First-principles data

compound & symmetry & system & theory & remark & result & experimental value \\
\hline
cubic TiSrO3 & Pm-3m, cubic & - & GW (G0W0 from r2SCAN) & - & calculated smallest direct gap 3.98 eV; quasiparticle renormalization factor Z at the VBM 0.74; spectral weight of the quasiparticle peak at the CBM 0.75; calculated band gap including spin-orbit coupling 3.56 eV; calculated Eg^dir (with SOC) 3.95 eV & smallest direct gap = 3.75 eV (perovskite, ellipsometry), band gap = 3.2 eV (298 K) \\
PtNiBi2O6 & R3, rhombohedral & T/K = 600 & r2SCAN+U & - & force from third-order IFCs as % of that from second-order IFCs at classical thermal displacements 22; percentage contribution of four-phonon processes to the scattering of heat-carrying phonons 10; tunnelling contribution as a percentage of thermal conductivity 21 & - \\
Be2PH & Pm, monoclinic & - & DFT (r2SCAN) & - & calculated bandgap energy 2.65 eV & - \\
film of NiSb(0001) (P6_3/mmc) on TmN(100) (Fm-3m) & - & - & r2SCAN+rVV10 with HSE06 band edges & this method failed a lab check: a barrier's change between two metals on one substrate; 4f levels left out & n-SBH 0.08 eV; p-SBH 0.86 eV & - \\